Simulation summary

CaGdPt2 in P4/mmm by DFT (r2SCAN) -> energy above hull 33 meV/atom, cohesive energy 5.47 eV/atom, states at Fermi level 0.38 per eV per atom, unenhanced Sommerfeld coefficient 3.60 mJ/(mol K²), density 11.36 g/cm³, formation energy with spin-orbit coupling -1.052 eV/atom
In$_{2}$AgNiPd in P3m1 by PBEsol+DMFT -> electronic heat capacity coefficient γ 7.195 mJ/(mol K²)
IrMn$_{2}$Ge in P4/mmm by DFT (r2SCAN) -> energy above hull 17 meV/atom, cohesive energy 4.71 eV/atom, states at Fermi level 0.36 per eV per atom, unenhanced Sommerfeld coefficient 3.36 mJ/(mol K²), density 11.06 g/cm³, formation energy with spin-orbit coupling -0.341 eV/atom
AuCuBa$_{2}$O$_{4}$ in P4/mmm by PBEsol+DMFT -> electronic heat capacity coefficient γ 22.664 mJ/(mol K²)
Al$_{8}$Fe$_{4}$Zr in I4/mmm by DFT (r2SCAN) -> isochoric heat capacity (50 K) 30 J/(mol K), isochoric heat capacity (100 K) 126 J/(mol K), isochoric heat capacity (200 K) 242 J/(mol K), isochoric heat capacity (298 K) 282 J/(mol K), isochoric heat capacity (600 K) 313 J/(mol K), isochoric heat capacity (1000 K) 320 J/(mol K)
ScY$_{3}$S$_{4}$ in Cmmm by DFT (r2SCAN) -> energy above hull 20 meV/atom, cohesive energy 5.73 eV/atom, states at Fermi level 0.46 per eV per atom, unenhanced Sommerfeld coefficient 8.64 mJ/(mol K²), density 4.50 g/cm³
Ga$_{8}$Zn$_{2}$Pt in C2/m by DFT (r2SCAN) -> energy above hull 93 meV/atom, cohesive energy 2.93 eV/atom, states at Fermi level 0.28 per eV per atom, unenhanced Sommerfeld coefficient 7.2 mJ/(mol K²), density 7.43 g/cm³, formation energy with spin-orbit coupling -0.080 eV/atom
Pd8Ga in I4/mmm by PBEsol+DMFT -> electronic heat capacity coefficient γ 25.101 mJ/(mol K²)
AgLaBa$_{2}$ in P4mm by DFT (r2SCAN) -> energy above hull 57 meV/atom, cohesive energy 2.80 eV/atom, states at Fermi level 0.85 per eV per atom, unenhanced Sommerfeld coefficient 7.96 mJ/(mol K²), density 5.04 g/cm³
AgCuNi$_{8}$ in P4/m, same cell size and shape as Pt$_{8}$CuAg by PBEsol+DMFT -> electronic heat capacity coefficient γ 486.3 mJ/(mol K²)
ordered Ba$_{0.5}$Sr$_{0.5}$Ag$_{2}$ in Immm by DFT (r2SCAN) -> energy above hull 11 meV/atom, cohesive energy 2.83 eV/atom, states at Fermi level 0.35 per eV per atom, unenhanced Sommerfeld coefficient 2.46 mJ/(mol K²), density 6.44 g/cm³
zinc-blende GaAs in F-43m by DFT (r2SCAN) -> volume at 300 K 22.90 Å³/atom, density at 300 K 5.24 g/cm³, static bulk modulus 72 GPa, bulk modulus at 0 K 71 GPa, bulk modulus at 300 K 70 GPa, heat capacity at constant pressure at 300 K 46.6 J/(mol K); vs measured: volume = 22.59 Å³/atom (diffraction), density = 5.318 g/cm³ (cubic, 300 K), bulk modulus = 75.2 GPa (300 K), heat capacity = 50.6 J/(mol K) (zincblende, 300 K)
delafossite CoPdO2 in R-3m by DFT (r2SCAN) -> electron phonon coupling lambda 0.06, three lowest branches share of lambda 89 %, superconducting temperature 0.00 K, superconducting temperature anisotropic 0.00 K, Sommerfeld coefficient with phonon enhancement 1.2 mJ/(K² mol of formula units), states of both spins at Fermi level 0.12 per eV per atom; vs measured: Sommerfeld coefficient = 1.28 mJ/(mol K²)
LaPd6Sb3 in P1 by DFT (r2SCAN) -> energy above hull 121 meV/atom, cohesive energy 4.20 eV/atom, states at Fermi level 0.45 per eV per atom, unenhanced Sommerfeld coefficient 10.6 mJ/(mol K²), density 9.60 g/cm³, formation energy with spin-orbit coupling -0.578 eV/atom
Ga$_{4}$Mg$_{2}$La$_{3}$ in C2/m by DFT (r2SCAN) -> energy above hull 72 meV/atom, cohesive energy 3.52 eV/atom, states at Fermi level 0.49 per eV per atom, unenhanced Sommerfeld coefficient 10.44 mJ/(mol K²), density 5.43 g/cm³
Ga$_{3}$RuZn$_{2}$ in R-3m by PBEsol+DMFT -> electronic heat capacity coefficient γ 3.588 mJ/(mol K²)
AlRh$_{2}$Sc$_{3}$ in P4/mmm by DFT (r2SCAN) -> energy above hull 20 meV/atom, cohesive energy 5.29 eV/atom, states at Fermi level 0.44 per eV per atom, unenhanced Sommerfeld coefficient 6.24 mJ/(mol K²), density 5.82 g/cm³
Lu2(CN2)3 in R-3c by DFT (r2SCAN) -> isochoric heat capacity (50 K) 37 J/(mol K), isochoric heat capacity (100 K) 87 J/(mol K), isochoric heat capacity (200 K) 147 J/(mol K), isochoric heat capacity (298 K) 179 J/(mol K), isochoric heat capacity (600 K) 226 J/(mol K), isochoric heat capacity (1000 K) 250 J/(mol K)
Ga$_{3}$CoTi$_{2}$ in P6$_{3}$/mmc by PBEsol+DMFT -> electronic heat capacity coefficient γ 34.836 mJ/(mol K²)
Ga$_{5}$Rh$_{4}$Mn in P4/mmm by DFT (r2SCAN) -> energy above hull 38 meV/atom, cohesive energy 4.53 eV/atom, states at Fermi level 0.29 per eV per atom, unenhanced Sommerfeld coefficient 6.9 mJ/(mol K²), density 9.92 g/cm³
TiGeO$_{4}$ in Cmmm by r2SCAN, harmonic -> ratio of the lowest phonon gap's upper edge to its lower (1 if there is no gap) by r2SCAN 1, zero-point energy by r2SCAN 77.6 meV per atom, vibrational entropy at 298 K by r2SCAN 88.8 J/(mol K)
TiCu5 in P-62m, element: Ti by a learned potential, harmonic, at constant volume, without any electrons' part, on a structure that the potential relaxed and DFT didn't -> harmonic heat capacity at 298 K by a learned potential 140.4 J/(mol K)
RuGe in Pm-3m by PBEsol+DMFT -> electronic heat capacity coefficient γ 0.878 mJ/(mol K²)
MnMgBi$_{2}$O$_{6}$ in R3 by r2SCAN+U -> vibrational entropy (50 K) 21 J/(mol K), vibrational entropy (100 K) 61 J/(mol K), vibrational entropy (200 K) 144 J/(mol K), vibrational entropy (298 K) 216 J/(mol K), vibrational entropy (600 K) 369 J/(mol K), vibrational entropy (1000 K) 491 J/(mol K)